At the PET-MAD-S 1.6 (machine-learned potential) level, MoGeC2 (R3m) shows a lowest optical phonon at the zone centre (negative if imaginary) of 128.5 cm⁻¹. According to DFT (PBEsol), GaCuSe2 (R-3m) has a lowest optical phonon at the zone centre (negative if imaginary) of 59.03 cm⁻¹. As measured, CdTe (F-43m) has a thermal conductivity of 6.28 W/(m K) (lattice part) and a thermal conductivity of 7.5 W/(m K) (300 K). As measured, CdTe (zincblende, F-43m) has a thermal conductivity of 0.0628 W/(cm K), or 6.28 W/(m K) (approximate). According to DFT (PBEsol), hexagonal CdTe has a lowest optical phonon at the zone centre (negative if imaginary) of 27.00 cm⁻¹, a mean lattice thermal conductivity at 300 K of 4.852 W/(m K), a lattice thermal conductivity across the c axis at 300 K of 4.712 W/(m K), a lattice thermal conductivity along the c axis at 300 K of 5.132 W/(m K) and a mean lattice thermal conductivity at 300 K with a single isotope of each element of 4.927 W/(m K). According to DFT (PBEsol), TaVCN (P-6m2) has a lowest optical phonon at the zone centre (negative if imaginary) of 221.9 cm⁻¹. According to DFT (PBE), MoHfN2 (P-6m2) (-1.5% biaxial strain in the (0001) plane) has a lowest optical phonon at the zone centre (negative if imaginary) of 74.35 cm⁻¹. At the DFT (PBE) level, γ-MoC shows a lowest optical phonon at the zone centre (negative if imaginary) of 521.8 cm⁻¹. According to DFT (PBE), zinc blende BN (-4.5% biaxial strain in the (001) plane, other dimensions held) has a lowest optical phonon at the zone centre (negative if imaginary) of 1167 cm⁻¹. According to PW91, hcp Sc (P63/mmc) (-4.5% uniaxial strain along [0001]) has a lowest optical phonon at the zone centre (negative if imaginary) of 147.0 cm⁻¹. According to DFT (PBEsol), Mo2NbTi (P2/m) has a lowest optical phonon at the zone centre (negative if imaginary) of 166.2 cm⁻¹, an electron-phonon coupling constant λ of 0.773 and an electrons' mean free path at 300 K of 3.974 nm. At the DFT (PBE) level, α-GeTe (R3m) (-1% biaxial strain in the (0001) plane) shows a lowest optical phonon at the zone centre (negative if imaginary) of 97.34 cm⁻¹. According to PET-OMAD-S (machine-learned potential), NiSi2 (Fm-3m) (+3% shear strain between [001] and [110]) has a lowest optical phonon at the zone centre (negative if imaginary) of 300.9 cm⁻¹. At the DFT (PBEsol) level, LaSCl (P4/nmm) shows a lowest optical phonon at the zone centre (negative if imaginary) of -51.45 cm⁻¹. At the r2SCAN meta-GGA level, L12 Ga3Sc (Pm-3m) (-1.5% biaxial strain in the (111) plane) shows a lowest optical phonon at the zone centre (negative if imaginary) of 126.4 cm⁻¹. Experimentally, Lu (P63/mmc) has a resistivity of 76.6 μΩ cm (in the basal plane, 295 K, handbook value), a resistivity of 34 μΩ cm (single crystal, along c, at standard temperature) and an electron–phonon coupling constant of 0.31. At the r2SCAN meta-GGA level, Lu (P63/mmc) shows a lowest optical phonon at the zone centre (negative if imaginary) of 65.94 cm⁻¹, a resistivity from phonons at 300 K (in the basal plane) of 74.12 μΩ cm, a resistivity from phonons at 300 K (along c) of 32.23 μΩ cm, an electron-phonon coupling constant λ of 0.667 and an electrons' mean free path at 300 K of 2.232 nm. At the SevenNet-0 (machine-learned potential) level, W2TaCu (P4mm) shows a lowest optical phonon at the zone centre (negative if imaginary) of 77.74 cm⁻¹. According to PET-OMat-S (machine-learned potential), WGeSi (P4/nmm) has a lowest optical phonon at the zone centre (negative if imaginary) of 115.9 cm⁻¹. At the EAM (force field) level, Al2Ni (P-3m1) (-1.6% uniaxial strain along [0001]) shows a lowest optical phonon at the zone centre (negative if imaginary) of 161.6 cm⁻¹. According to DFT (PBEsol), rhombohedral Al4C3 (R-3m) has a lowest optical phonon at the zone centre (negative if imaginary) of 167.7 cm⁻¹, a mean lattice thermal conductivity at 300 K of 25.59 W/(m K), a lattice thermal conductivity across the c axis at 300 K of 26.30 W/(m K), a lattice thermal conductivity along the c axis at 300 K of 24.16 W/(m K) and a mean lattice thermal conductivity at 300 K with a single isotope of each element of 25.64 W/(m K). According to rigid-ion Morse (force field), ordered Sn0.5Si0.5O2 (R-3m) has a lowest optical phonon at the zone centre (negative if imaginary) of 13.39 cm⁻¹. At the r2SCAN meta-GGA level, NbZrCN (I41md) shows a lowest optical phonon at the zone centre (negative if imaginary) of 152.4 cm⁻¹. According to SevenNet-l3i5 (machine-learned potential), a sheet of SnO (-2% biaxial strain in its plane) has a lowest optical phonon at the zone centre (negative if imaginary) of 95.40 cm⁻¹. According to MACE-MPA-0+D3(BJ) (machine-learned potential), a sheet of MoSe2 (+0.5% biaxial strain in its plane) has a lowest optical phonon at the zone centre (negative if imaginary) of 152.8 cm⁻¹. At the PET-OMat-S (machine-learned potential) level, AgZr2 (I4/mmm) (+1.5% biaxial strain in the (001) plane) shows a lowest optical phonon at the zone centre (negative if imaginary) of 107.5 cm⁻¹. According to PET-OMat-S (machine-learned potential), AlCu2Ag (P-6m2) has a lowest optical phonon at the zone centre (negative if imaginary) of 130.1 cm⁻¹.